Simulation summary

Q: What does HSE06 give for LiBa<sub>2</sub>CuH<sub>6</sub> (space group P4/mmm)?
A: The E<sub>f</sub> is -0.47 eV per atom.

Q: What does r²SCAN+rVV10 give for Ag<sub>2</sub>Cd<sub>5</sub>In<sub>4</sub>Se<sub>12</sub> (space group P2<sub>1</sub>)?
A: The electron effective mass in the lightest direction is 0.13 m0, the largest principal value of the conduction-band effective mass tensor is 0.16 m0, the m*<sub>DOS</sub>,e is 0.14 m0, the splitting between the lowest and next conduction bands at the conduction band minimum is 1.09 eV, the closest approach in energy of the next band to the lowest conduction band in the vicinity of the CBM is 0.95 eV and the energy of the lowest opposite-spin conduction state above the conduction band minimum is 0.00 eV.

Task: estimate the PET-OMAD, anharmonic (SCPH), at 300 K (on a structure that the potential relaxed and DFT didn't) result for BiF3 (space group P63/mmc) (temperature: 300).
Answer: equilibrium volume at room temperature (SCPH, MLIP) 13.10 Å^3/atom
In experiments on BiF3 (Fm-3m), the volume is 12.09 Å³/atom (295 K, diffraction).

Task: estimate the r²SCAN+U+rVV10 result for Ca<sub>4</sub>FeO<sub>5</sub> (space group R-3m).
Answer: maximum local magnetic moment 3.53 Bohr magnetons, volume magnetization μ<sub>0M</sub> 0.00 T and ferromagnetic stabilization energy relative to the lowest competing magnetic order -8 meV per magnetic atom

Task: estimate the PBEsol result for Al<sub>2</sub>SbP (space group R-3m).
Answer: E<sub>f</sub> -0.16 eV per atom

Q: What does r²SCAN+rVV10 give for NaCuP (space group P6<sub>3</sub>/mmc)?
A: The photon-energy span of the optically clear window above the lowest-lying plasmon mode is 0.30 eV, the bandwidth of hyperbolic dispersion is 1.40 eV, the CIELAB chroma is 54, the L* colour parameter is 80, the red–green coordinate a* is -2 and the CIE b* is 54.

Q: What does PBEsol give for CdHgS<sub>2</sub> (space group Cm)?
A: The mean Cd–neighbor distance (4 nearest neighbors) is 2.529 Å and the mean Hg–neighbor distance (4 nearest neighbors) is 2.547 Å.

Task: estimate the r²SCAN+D3(BJ) result for calcite-type LuBO<sub>3</sub> (-2% equibiaxial strain in (0001)).
Answer: harmonic average of the effective mass of holes over crystal directions 1.310 m0

Q: What does r2SCAN give for Ta<sub>2</sub>Nb<sub>3</sub> (space group R-3m)?
A: The lowest zone-centre optic mode frequency (negative when imaginary) is 109.4 cm-1.

Task: estimate the PBEsol result for stishovite (SiO<sub>2</sub>) (-1% uniaxial strain parallel to [110]).
Answer: mean atomic volume 7.8 Å^3/atom
When unstrained SiO2 (P42/mnm) is measured, the volume is 7.79 Å³/atom (diffraction).

Task: estimate the MACE-MPA-0 (machine-learned potential) result for In<sub>2</sub>Ga<sub>3</sub>AlAsP<sub>5</sub> (space group Cm).
Answer: E<sub>f</sub> -0.36 eV per atom

Q: What does r²SCAN+rVV10 give for HgZn<sub>2</sub>Br<sub>6</sub> (space group C2/m)?
A: The D<sub>calc</sub> is 4.68 g cm⁻³ and the cohesive energy E<sub>c</sub> is 2.24 eV per atom.

Task: estimate the r2SCAN result for MgSnP<sub>2</sub> (space group P4<sub>1</sub>2<sub>1</sub>2).
Answer: E<sub>f</sub> -0.35 eV per atom

Task: estimate the LDA result for LaSe (space group Fm-3m) (lattice parameters set to LaSb values).
Answer: density of electronic states g(E) within roughly 0.2 eV on either side of the Fermi level 0.640 states/eV per atom, mean Fermi velocity ⟨v<sub>F</sub>⟩ 6.986 10⁵ m/s, isotropic shear modulus μ (Hill approximation) 17.72 GPa, Young's modulus (Voigt–Reuss–Hill average) 43.83 GPa, elastic stiffness constant C<sub>11</sub> 66.79 GPa and elastic stiffness constant C<sub>12</sub> 8.25 GPa

Q: What does r2SCAN give for LiAl<sub>2</sub>VN<sub>4</sub> (space group Pmn2<sub>1</sub>)?
A: The D<sub>calc</sub> is 3.26 g cm⁻³, the formation energy ΔE<sub>cp</sub> relative to the most competing phases is 34 meV atom⁻¹ and the cohesive energy E<sub>c</sub> is 5.36 eV per atom.

Task: estimate the r2SCAN result for Y2Ni3Zn14 (space group R-3m).
Answer: mean atomic volume 14.7 Å^3/atom

Task: estimate the PBEsol with the coupling to phonons result for Ti<sub>2</sub>GaN MAX phase.
Answer: γ 4.90 mJ/(mol K²)

Q: What does CHGNet 0.3.0 (machine-learned potential) give for InAlPSb (space group R3m) (+2% biaxial strain in the (0001) plane, other dimensions held) (remark: doubtful: it relaxed to a cell whose proportions differ from the given one's by over 8%)?
A: The ΔE vs. the undeformed cell is 6.205 meV atom⁻¹ and the average in-plane stress (tensile positive) is 1.723 GPa.

Task: estimate the r2SCAN result for Zr<sub>3</sub>ReIn (space group I4mm).
Answer: E<sub>f</sub> -0.29 eV per atom

Task: estimate the PBEsol result for antifluorite Li<sub>2</sub>Te.
Answer: lowest zone-centre optic mode frequency (negative when imaginary) 259.5 cm-1, mean phonon thermal conductivity κ<sub>ph</sub> at a temperature of 300 K 8.602 W/m·K and lattice thermal conductivity (κ<sub>xx</sub> + κ<sub>yy</sub> + κ<sub>zz</sub>)/3 at room temperature with one isotope per element 9.341 W/m·K

Task: estimate the Boltzmann equation in PET-MAD, on a structure that the potential relaxed and DFT didn't result for CaLa<sub>2</sub>O<sub>2</sub>S<sub>2</sub> (space group R-3m) (temperature: 300).
Answer: isotropic average of the lattice thermal conductivity κ<sub>l</sub> at room temperature from MLP-based BTE calculations 7.27 W/m·K, κ<sub>L</sub> along the highest-κ<sub>L</sub> direction (BTE, MLIP, 300 K) 8.47 W/m·K, κ<sub>L</sub> along the lowest-κ direction at room temperature (MLIP, BTE) 4.89 W/m·K, highest-to-lowest directional ratio of lattice thermal conductivity κ<sub>l</sub> at room temperature obtained by solving the BTE with a machine learning potential (MLP) 1.73, average isotopically pure lattice thermal conductivity at room temperature (BTE, machine-learning potential) 7.34 W/m·K and average fractional linewidth Γ/ω at room temperature from the phonon BTE with an ML potential 1.6 %

Q: What does r2SCAN give for hexagonal PdTe?
A: The basal-plane ρλ is 13.21 10⁻¹⁶ Ω m² and the c-axis resistivity–mean free path product is 7.362 10⁻¹⁶ Ω m².

Task: estimate the r²SCAN+rVV10 result for CaPbCl<sub>4</sub> (space group P4/mmm).
Answer: total magnetic moment per atom 0.00 Bohr magnetons per atom

Task: estimate the PET-OMat-S (machine-learned potential) result for Y2InN3 (space group P-3m1) (remark: without LO-TO splitting).
Answer: highest optical phonon frequency at Γ 546 cm-1

Q: What does PBE give for YNiO3 (space group Pnma)?
A: The D<sub>calc</sub> is 6.03 g cm⁻³, the formation energy ΔE<sub>cp</sub> relative to the most competing phases is 4 meV atom⁻¹, the cohesive energy E<sub>c</sub> is 5.85 eV per atom and the D(E<sub>F</sub>) is 0.17 per eV per atom.

Task: estimate the HSE06 result for Be(OH)F (space group P212121).
Answer: theoretical VBM–CBM gap 8.27 eV

Task: estimate the PBE result for YInS2 (space group R-3m).
Answer: mean atomic volume 26.0 Å^3/atom

Task: estimate the r2SCAN result for KIr<sub>2</sub>P<sub>2</sub> (space group I4/mmm).
Answer: D<sub>calc</sub> 7.96 g cm⁻³, cohesive energy E<sub>c</sub> 5.12 eV per atom and D(E<sub>F</sub>) 0.22 per eV per atom

Task: estimate the r2SCAN result for SrCu<sub>2</sub> (space group I4<sub>1</sub>/amd).
Answer: E<sub>f</sub> -0.03 eV per atom

Q: What does HSE06@PBE give for rutile SnO2 (space group P42/mnm) (-1.5% biaxial strain in the (001) plane)?
A: The theoretical E<sub>g</sub>^dir is 2.911 eV.
When unstrained SnO2 (P42/mnm) is measured, the band gap is 3.62 eV (300 K).

Task: estimate the PBE result for Pt2SBr2 (space group P6222).
Answer: D<sub>calc</sub> 6.95 g cm⁻³, formation energy ΔE<sub>cp</sub> relative to the most competing phases 91 meV atom⁻¹ and cohesive energy E<sub>c</sub> 3.60 eV per atom

Q: What does rSCAN give for α-GeTe?
A: The E<sub>f</sub> is -0.03 eV per atom.
Measurements on GeTe (R3m) find a formation enthalpy of -7.8 kcal/mol (298 K).